Calculated properties

orthorhombic BaTiS3 (barium titanium sulfide) [Cmc21] was studied in DFT-HSE06, where its calculated electronic band gap equals 0.71 eV. As measured, BaTiS3 (hexagonal room-temperature phase, P63cm) has a band gap of 0.3 eV (300 K, scanning tunnelling spectroscopy).

rhombohedral CaSb2O4 [R-3m] was studied in DFT-HSE06, where its calculated electronic band gap equals 2.90 eV.

trigonal nickel manganese sulfide (NiMnS2) [P3m1] was studied in DFT-r2SCAN, where its theoretical density equals 4.21 g/cm3, its decomposition energy (negative if stable) equals 119 meV per atom and its atomization energy per atom equals 4.13 eV atom⁻¹.

Within DFT-HSE06, NaCl-type potassium iodide is found to have a calculated electronic band gap of 5.03 eV. Measurements on it find a band gap of 6.0 eV (rocksalt).

Within PBE+D3(BJ), rhombohedral ordered InTe0.5Se0.5 [R3m] is found to have a lattice parameter along the a axis of 4.191 Å, a lattice parameter c of 25.45 Å, a theoretical density of 5.613 g/cm3 and a mean distance to the closest neighbouring atom of 2.756 Å.

A neutral gallium monovacancy in monoclinic yttrium indium gallium nitride (YIn2GaN4) [Cm] (32-atom host supercell) was studied in DFT-r2SCAN (remark: doubtful), where its net spin magnetic moment per cell equals 3 Bohr magnetons.

rhombohedral ordered Mg0.25Cd0.5Zn0.25O [R3m] was studied in DFT-HSE06, where its calculated lowest direct band-gap energy E_dir equals 1.739 eV.

Within DFT-HSE06, trigonal Al2BAs3 [P3m1] is found to have a calculated lowest direct band-gap energy E_dir of 1.115 eV.